Simulation summary

the rubidium aluminum fluoride RbAlF4 [#140] was studied in DFT-r2SCAN, where its cell volume per atom equals 14.2 A^3/atom. In experiments on RbAlF4 (P4/mbm), the volume is 13.75 Å³/atom (diffraction). delafossite CuGaO2 [R-3m] was studied in RPBE, where its cell volume per atom equals 11.7 A^3/atom. When it is measured, the volume is 11.32 Å³/atom (diffraction). Within r2SCAN+U, Sm2Gd2Cu2TiO10 [#14] is found to have a cell volume per atom of 12.3 A^3/atom. Within DFT-r2SCAN, TiMn2Al5 intermetallic [#139] is found to have a cell volume per atom of 14.5 A^3/atom. Within DFT-PBEsol, hexagonal VSi2 is found to have a cell volume per atom of 12.4 A^3/atom. When VSi2 (P6422) is measured, the volume is 12.82 Å³/atom (diffraction). Within DFT-r2SCAN, the lanthanum zinc germanide La3ZnGe [#2] is found to have a cell volume per atom of 29.9 A^3/atom. Sn2Si3C4Ge [I-4m2] was studied in TM, where its cell volume per atom equals 14.1 A^3/atom. CuAu-ordered Ga0.5Al0.5N [#115] (under 6 GPa pressure) was studied in WC, where its cell volume per atom equals 10.7 A^3/atom. Within DFT (LDA), ordered LiBa0.5Sr0.5Sb [#115] is found to have a cell volume per atom of 33.7 A^3/atom. Within DFT-PBEsol, Sn2Zn3Se2Te3 [#12] is found to have a cell volume per atom of 23.9 A^3/atom. B2 PtAl [#221] was studied in optB88-vdW, where its cell volume per atom equals 14.8 A^3/atom. 2H delafossite CuAlO2 was studied in DFT-r2SCAN, where its cell volume per atom equals 9.9 A^3/atom. Measurements on it find a volume of 9.99 Å³/atom (diffraction). Within DFT-r2SCAN, NaLi2Sb [Fm-3m] is found to have a cell volume per atom of 19.7 A^3/atom. CuRhO2 [P63/mmc] was studied in DFT-r2SCAN, where its cell volume per atom equals 11.8 A^3/atom. Measurements on CuRhO2 (R-3m) find a volume of 11.71 Å³/atom (diffraction). Within DFT-r2SCAN, CuAsN2 [#43] (ordered, space group I-42d) is found to have a cell volume per atom of 11.1 A^3/atom. Within r2SCAN+rVV10, the cadmium zinc selenide CdZn2Se3 [#9] is found to have a cell volume per atom of 24.3 A^3/atom. Zr2CoZn16 [R3m] was studied in DFT-r2SCAN, where its cell volume per atom equals 14.5 A^3/atom. the radium gallium silicide RaGaSi5 [#62] was studied in DFT-r2SCAN, where its cell volume per atom equals 21.3 A^3/atom. Within DFT-r2SCAN, the tantalum arsenide TaAs [#160] is found to have a cell volume per atom of 17.6 A^3/atom. Within DFT-r2SCAN, half-Heusler YNiBi is found to have a cell volume per atom of 22.4 A^3/atom. Within r2SCAN-L, the strontium platinum gallium germanide Sr2Pt2GaGe [#99] is found to have a cell volume per atom of 24.2 A^3/atom. ordered Ba0.5Sr0.5Ca2PBi [#99] (ordered, space group P4mm, 0% unlike pairs) was studied in DFT-HSE06, where its cell volume per atom equals 36.9 A^3/atom. Within DFT-PBEsol, VTiCN [#160] (under 5 GPa pressure) is found to have a cell volume per atom of 8.9 A^3/atom. Within DFT-r2SCAN, Al2O3 [Pbcn] is found to have a cell volume per atom of 8.3 A^3/atom. Experimentally, Al2O3 (R-3c) has a volume of 8.49 Å³/atom (diffraction).